Calculated properties

| compound | space group | system | functional | result | experiment |
|---|---|---|---|---|---|
| Cs2ThCl4IBr | No. 8 | - | MS0 | theoretical smallest direct gap 4.384 eV | - |
| Ca3PbH2 | No. 63 | - | r²SCAN+SOC | theoretical smallest direct gap 0.155 eV | - |
| Ga3Al2P5(100) slab | No. 44 | 7.7 Å thick layer | HSEsol | theoretical smallest direct gap 1.988 eV | - |
| ZnInAsSe | R3m | -0.5% biaxial strain in the (0001) plane | TM | theoretical smallest direct gap 0.386 eV | - |
| CsAu | No. 225 | - | HSE | theoretical smallest direct gap 2.645 eV | - |
| RbBaHgBi | No. 216 | - | HSE | theoretical smallest direct gap 1.389 eV; hole mass (harmonic mean over directions) 0.395 m_e | - |
| Sc4SSeTe4 | Cm | - | MS1 | theoretical smallest direct gap 0.895 eV | - |
| tetragonal SrTiO3 | - | under biaxial strain of -3% in the (001) plane | GGA-PBEsol | theoretical smallest direct gap 2.187 eV | unstrained SrTiO3 (perovskite, I4/mcm): band gap 3.26 eV (single crystal, 3 K, optical absorption) |